Calculated properties

DFT-r2SCAN run on CoAcO3 (cobalt actinium oxide) (Pm-3m) finished: crystallographic density Dx = 9.36 g/cm3, cohesive energy Ec = 5.87 eV per atom
phonons alone in PBEsol, at 300 K, with spin-orbit coupling run on KWO3 (Pm-3m) finished: resistivity due to phonon scattering at 300 K, calculated with spin-orbit interaction = 6.49 uOhm cm, electron λ_mfp (300 K, with SOC) = 23.8 nm
DFT-PBEsol run on Cl5 I1 Na6 (Cmmm), +1.5% biaxial strain in the (001) plane finished: volume = 24.5 Å3/atom
r2SCAN+rVV10 run on alpha-CdP2 finished: formation enthalpy = -0.18 eV per atom
DFT-PBEsol run on alpha-quartz SiO2 (P3_121) (remark: without LO-TO splitting) finished: highest-frequency Γ mode without LO–TO splitting = 1140 1/cm; vs experiment: highest zone-centre phonon 1157 cm⁻¹ (1.5 K, infrared reflectivity fit)
r2SCAN+D4 run on H1 Lu1 S1 (P-6m2) finished: crystallographic density Dx = 8.32 g/cm3, decomposition energy ΔEd (compound minus competing phases) = -113 meV per atom
r2SCAN+D4, averaged at 300 K run on Br1 Nb1 Se1 (C2/m) finished: avg. mh* = 1.05 m₀
DFT-HSE06 run on TlAgF6 (thallium silver fluoride) (P-1) finished: calculated Eg (direct) = 3.00 eV
DFT-HSE06 run on K2HgPdF6 (potassium mercury palladium fluoride) (Fm-3m) finished: volume = 17.3 Å3/atom
HSE06@PBE run on α-B6O, -1% biaxial strain in the (0001) plane finished: calculated VBM–CBM gap = 2.88 eV
DFT-PBE run on Ag2 As2 S7 Sr9 (R-3m) finished: crystallographic density Dx = 4.18 g/cm3, decomposition energy ΔEd (compound minus competing phases) = 20 meV per atom, cohesive energy Ec = 4.08 eV per atom, DOS at EF = 0.02 per eV per atom
DFT-r2SCAN run on Hf3ZrN4 (hafnium zirconium nitride) (Pm-3m) finished: crystallographic density Dx = 12.16 g/cm3, decomposition energy ΔEd (compound minus competing phases) = 58 meV per atom, DOS at EF = 0.30 per eV per atom
DFT-PBE run on antifluorite Li2O, at 2.5 GPa finished: hole effective mass (harmonic mean over directions) = 1.335 m₀
HSEsol run on zinc-blende CdSe, +1% biaxial strain in the (001) plane finished: calculated VBM–CBM gap = 1.38 eV; vs experiment: unstrained CdSe (zincblende, F-43m): band gap 1.7 eV (300 K)
Tersoff (force field) run on lonsdaleite Ge, +1.5% shear strain between [1-100] and [0001] finished: lowest q = 0 optical phonon frequency ν_opt (minus sign if imaginary) = 110.5 1/cm
rVV10 run on fcc Li finished: elastic tensor component C44 = 12.00 GPa, isotropically averaged Drude plasma energy = 6.693 eV, orientation-averaged ρλ product = 9.212 10⁻¹⁶ Ω m², VRH Poisson's ratio = 0.322; vs experiment: Li (Im-3m): plasma energy 6.4 eV (Drude fit to optical data); Li (bcc, Im-3m): Poisson's ratio 0.362 (298 K, annealed)
DFT-r2SCAN run on Ba3NiFe2O9 (P63mc) finished: maximum magnetic moment on an individual atom = 3.54 μ_B, μ_0M_s = 0.50 T, ferromagnetic stabilization energy relative to the lowest competing magnetic order = 2 meV per magnetic atom
DFT-PBE run on intermetallic Li2AlZn (F-43m), 1 + 1 superlattice finished: incompressibility = 48 GPa
DFT-r2SCAN run on SmPt4In (F-43m) finished: crystallographic density Dx = 15.68 g/cm3, decomposition energy ΔEd (compound minus competing phases) = -7 meV per atom, DOS at EF = 0.55 per eV per atom
r2SCAN+rVV10 run on Ag1 Ba2 Cl1 O2 (R-3m) finished: formation enthalpy = -2.28 eV per atom
r2SCAN+rVV10 run on RhPtAg2Cd4 (P4mm) finished: formation enthalpy = -0.17 eV per atom
r2SCAN (Freysoldt) run on S in Al39Ga9N48 at −1% strain finished: (+/−) transition level depth = -0.262 eV, effective correlation energy U = 0.629 eV
DFT-HSE06 run on LiBrO3 (P63) finished: calculated Eg (direct) = 6.23 eV
DFT-r2SCAN run on LuYF6 (lutetium yttrium fluoride) (P-6) finished: formation enthalpy = -4.42 eV per atom